Calculated properties

At the DFT (r2SCAN) level, ZrSi₂ in Cmcm shows a longest Zr–neighbour distance in the first coordination sphere of 2.981 Å.

According to r²SCAN+rVV10 with HSE06 band edges, As on Ge's site in Sr3GeO in Pnma (in the growth that favours it most) (remark: further charges may be stable) has an E_f(q = 0, E_F = E_VBM) of 0.54 eV.

At the DFT (r2SCAN) level, Cs2CdFe(CN)6 in Fm-3m shows an energy above hull (E_hull) of 12 meV/atom, a cohesive energy of 5.29 eV atom⁻¹ and a density of 3.19 g/cm3.

According to hybrid DFT (HSE06), a random alloy of GaTe0.25Se0.75 in P63/mmc has a band gap from the valence band maximum to the conduction band edge at K of 2.00 eV.

According to DFT (r2SCAN), La₂Ta₃O₈S₂ in Pnnm (at 300 K) has a median mean free path of heat carriers of 52 nm, a median speed of heat-carrying phonons of 2.6 km s⁻¹ and a median τ_ph (heat carriers) of 17 ps.

At the hybrid DFT (HSE06) level, Ca2SiTe4 in P21/m shows a theoretical bandgap of 1.23 eV.

According to DFT (r2SCAN), SrMg₆Ag₄ in P6̄m2 has a C11 of 66.8 GPa, a C12 of 42.9 GPa, a C13 of 40.4 GPa, a C33 of 67.2 GPa and a C44 of 23.0 GPa.

According to optB86b-vdW, PbTi₂GeO₆ in Fm3̄m (at 8 GPa) (remark: doubtful) has an average electron effective mass of 0.63 mₑ.

According to DFT (r2SCAN), Lu₂BiAsO₈ in C2 (-2.4% biaxial strain in the (001) plane) (remark: without LO-TO splitting) has an ω_max(Γ) of 822 1/cm.

According to r²SCAN+rVV10, the (101̄1) facet of NdAl₂Ge₂ in P3̄m1 has an E_vac − E_F of 3.49 eV.

According to r²SCAN+rVV10, La₂SnSe₅ in Pbam has an enthalpy of formation of -1.67 eV atom⁻¹.

At the DFT (r2SCAN) level, MgIrTaO₆ in P4₂nm shows a ratio of bulk to shear moduli (K/G) of 2.08, a compressional wave velocity of 6.33 km s⁻¹, a transverse sound velocity of 3.43 km s⁻¹, a Debye-averaged speed of sound of 3.82 km s⁻¹, a θ_Debye of 511 K and a minimum lattice thermal conductivity κ_min of 1.5 W m-1 K-1.

At the r²SCAN+rVV10 with HSE06 band edges level, the point defect Al_Mg in MgHg₃Se₄ in P4̄3m (in the growth that favours it most) (remark: Its formation energy is below zero at every Fermi level, so either the crystal takes up this defect in bulk, or a competing phase that would limit it isn't listed) shows a formation energy (E_F = E_g/2) of -0.57 eV.

According to DFT (r2SCAN), ScMnZn₄ in F4̄3m has a scandium 3d occupation number per atom of 2.2, a scandium 3d band centre (filled states only, Fermi level at zero) of -2.00 eV, a manganese 3d occupation number per atom of 5.7, a manganese 3d band centre (filled states only, Fermi level at zero) of -3.16 eV, a zinc 3d occupation number per atom of 10 and a zinc 3d band centre (filled states only, Fermi level at zero) of -7.81 eV.

According to hybrid DFT (HSE06), the point defect W_Bi in YBiO₄ in P2/c (remark: further charges may be stable) has an E(+/0) - E_VBM of 2.15 eV and an E_CBM - E(+/0) of 0.01 eV.

At the r²SCAN+U level, CuMnCrO4 in Imma shows a C11 of 289 GPa, a C12 of 113 GPa, a C13 of 150 GPa, a C22 of 249 GPa, a C23 of 140 GPa and a C33 of 251 GPa.

According to DFT (r2SCAN), Mg₄GaSn₂ in I4/mmm has a spectral reflectance R(λ) at 450 nm of 66 %, a spectral reflectance R(λ) at 550 nm of 68 %, a spectral reflectance R(λ) at 633 nm of 68 % and a spectral reflectance R(λ) at 650 nm of 67 %.

At the DFT-PBEsol level, Ba₂SrCu₃As₃ in R32 (+1% uniaxial strain along [11-20], other dimensions held) shows a DOS near E_F (about ±0.4 eV) of 0.289 states/eV per atom, a strain-induced change in total energy of 0.914 meV/atom and a uniaxial stress (tension positive) of 1.283 GPa.

At the AM05 level, ScPd₅Te in P4/mmm shows a DOS near E_F (about ±0.4 eV) of 0.385 states/eV per atom.

At the r²SCAN+rVV10 level, a chemically disordered alloy of Se₀.₉₃₈Fe₀.₀₆₂O₂ in P4₂/mbc (remark: The cell didn't keep the structure that is given, since its atoms moved up to 1.2 Å from their sites and it was strained by 5%, so its values are those of a distorted form) shows an average length of the selenium–oxygen bonds in this structure of 1.76 Å and an average length of the iron–oxygen bonds in this structure of 1.85 Å.

At the DD-RSH-CAM level, the point defect N_O in Sr₂BiScO₆ in P2₁/c (site 4e at 0.33 0.21 0.04) shows an E(3+/2+) - E_VBM of 1.99 eV, an E_CBM - E(3+/2+) of 3.02 eV, an E(0/−) - E_VBM of 3.28 eV and an E_CBM - E(0/−) of 1.73 eV.

According to r²SCAN+rVV10, P4/nmm BiOF(001) on P63/mmc GaSe(0001) has a work per unit area to separate the interface into two free surfaces of 0.272 J/m^2, a d_min (film–substrate) of 3.02 Å and an interface dipole (ID) of 0.136 eV.

At the DFT (r2SCAN) level, LaCu in Cmcm shows a width of the photon-energy range with hyperbolic dispersion of 0.00 eV and an average interband ε₂ between 800 and 2500 nm of 48.

At the r²SCAN + spin-orbit coupling level, CsHgIBr₂ in P2₁/m shows a VB spin splitting of 0.00 meV, a valence-band spin-splitting strength α_v of 0.00 eV Å, a conduction-band spin splitting of 0.00 meV and a spin-splitting strength α in the conduction band of 0.00 eV Å.

At the r²SCAN+rVV10 level, beta-FeSe in P4/nmm shows a volume per atom of 21.0 Å3/atom. Experimentally, it has a volume of 19.65 Å³/atom (293 K, diffraction).

According to DFT (r2SCAN), Zn₃TeO₆ in C2/c has an oxygen 2p occupation number per atom of 5.2 and a VBM-referenced center of mass of the occupied O 2p partial DOS of -2.85 eV.

At the hybrid DFT (HSE06) level, PbMn₃Br₈ in R3̄m shows a theoretical minimum direct band gap of 4.20 eV and a theoretical band gap in the presence of spin-orbit coupling of 3.66 eV.

According to DFT (r2SCAN), Mg₄Ir₂Au in I4/mmm has a bulk modulus of 107 GPa.

At the DFT (r2SCAN) level, V₂In in I4/mmm shows an ε_2^inter(3 eV) of 23 and an ε_2^inter(5 eV) of 7.8.

At the hybrid DFT (HSE06) level, Rb₃PSe₄ in I4̄3m shows a volume per atom of 35.8 Å3/atom.

At the r²SCAN+rVV10 level, Cu₃SI in Pnma shows a density of 6.03 g/cm3, a ΔE vs. competing phases of 78 meV/atom and a cohesive energy of 3.52 eV atom⁻¹.

According to DFT (r2SCAN), CrNb₇Si₈O₃₂ in I4̄2m has a modulus of elasticity in shear of 96 GPa and a Young modulus of 252 GPa.